monoclinic Au₂P₅ (gold phosphide) (C2/m, No. 12) by HSE06 with spin-orbit coupling -> difference between the direct and fundamental band gaps (HSE06+SOC) 0.49 eV, spin–orbit lowering of the HSE06 gap Eg 0.18 eV
cooperite (platinum(II) sulfide), uniaxial [001] strain of -1.5% by revTPSS -> mean atomic volume 18.6 Å³ per atom; vs measured: unstrained PtS (P42/mmc): volume = 18.36 Å³/atom (diffraction)
trigonal Sn₃SiGe₄ (P3m1, No. 156), (11-20) in-plane biaxial strain of -1.2% by optB88-vdW -> strain energy per atom 2.716 meV per atom, mean biaxial stress (tension positive) -1.331 GPa
triclinic TlPb₆S₇ (thallium lead sulfide) (P-1, No. 2) by r²SCAN -> density ρ 7.47 g/cm3, ΔE vs. competing phases 13 meV per atom, E_coh per atom 3.44 eV atom⁻¹
orthorhombic Ba₂InSbTe₅ (Cmc2₁, No. 36) by DD-RSH-CAM with spin-orbit coupling -> computed bandgap energy 1.21 eV
rhombohedral KBiHf₂O₆ (potassium bismuth hafnium oxide) (R3, No. 146) by at 0 K, r2SCAN -> maximum clamped Pockels coefficient r^S 14.84 pm/V, maximum clamped electro-optic figure of merit n³r 146.7 pm/V, highest ratio of constant-strain n³r to relative permittivity along the field 5.57 pm/V
tetragonal Sr₄Sb₂O (I4mm, No. 107) by r²SCAN (remark: without LO-TO splitting) -> highest optical phonon frequency at Γ 296 cm^-1
AgCuI2 (P4/nmm) by optB86b-vdW -> mean atomic volume 28.5 Å³ per atom